Calculated properties

At the DFT-PBEsol level, Cs₂AgSbCl₆ double perovskite (pressurized to 6 GPa) (remark: without LO-TO splitting) shows a highest phonon wavenumber at q = 0 (without LO–TO splitting) of 338 cm^-1. In the lab, Cs2AgSbCl6 (Fm-3m) at ambient pressure shows a highest zone-centre phonon of 288 cm⁻¹ (powder, Raman).
According to DFT-HSE06, orthorhombic CsMoO₂F₃ (space group Imma) (remark: without LO-TO splitting) has a highest phonon wavenumber at q = 0 (without LO–TO splitting) of 1048 cm^-1.
At the DFT-PBEsol level, tetragonal InGa₂Sb₃ (space group I4̄m2) (remark: without LO-TO splitting) shows a highest phonon wavenumber at q = 0 (without LO–TO splitting) of 209 cm^-1.
At the DFT-r2SCAN level, Al2BP2O8(PO4) (space group I-4) (remark: without LO-TO splitting) shows a highest phonon wavenumber at q = 0 (without LO–TO splitting) of 1237 cm^-1.
According to r2SCAN+rVV10, monoclinic Mo₂O₆·H₂O (space group P2₁) (remark: without LO-TO splitting) has a highest phonon wavenumber at q = 0 (without LO–TO splitting) of 3633 cm^-1.
At the CHGNet 0.3.0 (machine-learned potential) level, rocksalt ZrN (space group Fm3̄m) ((001) in-plane biaxial strain of -3%) (remark: without LO-TO splitting) shows a highest phonon wavenumber at q = 0 (without LO–TO splitting) of 324 cm^-1.
At the DFT-PBEsol level, fluorite CdF₂ (space group Fm3̄m) ((001) in-plane biaxial strain of -0.8%) (remark: without LO-TO splitting) shows a highest phonon wavenumber at q = 0 (without LO–TO splitting) of 312 cm^-1. As measured, unstrained CdF2 (Fm-3m) has a highest zone-centre phonon of 315 cm⁻¹ (300 K, Raman scattering).
At the EAM (force field) level, L12 TiPd3 (space group Pm-3m) (remark: without LO-TO splitting) shows a highest phonon wavenumber at q = 0 (without LO–TO splitting) of 249 cm^-1.
According to DFT-r2SCAN, monoclinic NaZnZr₂F₁₁ (space group C2/m) (remark: without LO-TO splitting) has a highest phonon wavenumber at q = 0 (without LO–TO splitting) of 631 cm^-1.
According to r2SCAN+rVV10, tetragonal RbB₂F₇ (space group P4̄2₁m) (remark: without LO-TO splitting) has a highest phonon wavenumber at q = 0 (without LO–TO splitting) of 1263 cm^-1.
At the DFT-r2SCAN level, orthorhombic TlReO₄ (space group Pnma) (remark: without LO-TO splitting) shows a highest phonon wavenumber at q = 0 (without LO–TO splitting) of 994 cm^-1.
According to DFT-r2SCAN, InVO4 (space group I41/amd) (remark: without LO-TO splitting) has a highest phonon wavenumber at q = 0 (without LO–TO splitting) of 927 cm^-1. Experimentally, InVO4 (Cmcm) has a highest zone-centre phonon of 918 cm⁻¹ (Raman).
According to DFT-r2SCAN, Mg6V4As2O21 (space group C2) (remark: without LO-TO splitting) has a highest phonon wavenumber at q = 0 (without LO–TO splitting) of 996 cm^-1.
According to PET-OMAD-S (machine-learned potential), half-Heusler TiNiSb (remark: without LO-TO splitting) has a highest phonon wavenumber at q = 0 (without LO–TO splitting) of 232 cm^-1.
At the SevenNet-0 (machine-learned potential) level, trigonal NiCuAl (space group P3m1) (remark: without LO-TO splitting) shows a highest phonon wavenumber at q = 0 (without LO–TO splitting) of 406 cm^-1.
According to DFT-PBEsol, hexagonal close-packed Lu (-1% strain applied along the [0001] axis) (remark: without LO-TO splitting) has a highest phonon wavenumber at q = 0 (without LO–TO splitting) of 132 cm^-1.
According to PET-OMAD-S (machine-learned potential), NbFeSb (space group F-43m) (remark: without LO-TO splitting) has a highest phonon wavenumber at q = 0 (without LO–TO splitting) of 257 cm^-1.
According to DFT-PBEsol, rhombohedral Ru₄GeSi₃ (space group R3) (remark: without LO-TO splitting) has a highest phonon wavenumber at q = 0 (without LO–TO splitting) of 437 cm^-1.
At the PET-OMAD-S (machine-learned potential) level, tetragonal NbW₂ (space group I4/mmm) (remark: without LO-TO splitting) shows a highest phonon wavenumber at q = 0 (without LO–TO splitting) of 227 cm^-1.
According to r2SCAN+rVV10, MgSnS2 (space group I41/amd) (remark: without LO-TO splitting) has a highest phonon wavenumber at q = 0 (without LO–TO splitting) of 282 cm^-1.
At the PET-OMAD-S (machine-learned potential) level, layered LiRhO₂ (space group R3̄m) (remark: without LO-TO splitting) shows a highest phonon wavenumber at q = 0 (without LO–TO splitting) of 503 cm^-1.
At the DFT-r2SCAN level, BaHgO2 (space group R-3m) (remark: without LO-TO splitting) shows a highest phonon wavenumber at q = 0 (without LO–TO splitting) of 643 cm^-1.
According to PBE+D3(BJ), TaTe2 (space group R-3m) (-3% uniaxial strain along [11-20]) (remark: without LO-TO splitting) has a highest phonon wavenumber at q = 0 (without LO–TO splitting) of 223 cm^-1.
According to DFT-PBEsol, trigonal AgAl (space group P3̄m1) (remark: without LO-TO splitting) has a highest phonon wavenumber at q = 0 (without LO–TO splitting) of 331 cm^-1.
According to DFT-PBEsol, cubic K₃Bi (remark: without LO-TO splitting) has a highest phonon wavenumber at q = 0 (without LO–TO splitting) of 112 cm^-1.
According to DFT-PBEsol, cubic ZrOS (remark: without LO-TO splitting) has a highest phonon wavenumber at q = 0 (without LO–TO splitting) of 584 cm^-1.
At the MACE-MPA-0 (machine-learned potential) level, tetragonal W₃Re (space group P4₂/mmc) (remark: without LO-TO splitting) shows a highest phonon wavenumber at q = 0 (without LO–TO splitting) of 221 cm^-1.
At the DFT-PBE level, α-Ti (space group P63/mmc) (remark: without LO-TO splitting) shows a highest phonon wavenumber at q = 0 (without LO–TO splitting) of 184 cm^-1.
At the DFT-PBE level, quartz (SiO₂) (space group P3₂21) (remark: without LO-TO splitting) shows a highest phonon wavenumber at q = 0 (without LO–TO splitting) of 1137 cm^-1. Experiment gives it a highest zone-centre phonon of 1157 cm⁻¹ (1.5 K, infrared reflectivity fit).
At the DFT-r2SCAN level, rhombohedral Li₅Zr₂ (space group R3̄m) (remark: without LO-TO splitting) shows a highest phonon wavenumber at q = 0 (without LO–TO splitting) of 402 cm^-1.
According to PET-MAD-S 1.6 (machine-learned potential), tetragonal Ti₂VC₃ (space group I4/mmm) (remark: without LO-TO splitting) has a highest phonon wavenumber at q = 0 (without LO–TO splitting) of 674 cm^-1.
According to DFT-PBEsol, tetragonal Fe₂CoNi (space group P4/mmm) (remark: without LO-TO splitting) has a highest phonon wavenumber at q = 0 (without LO–TO splitting) of 262 cm^-1.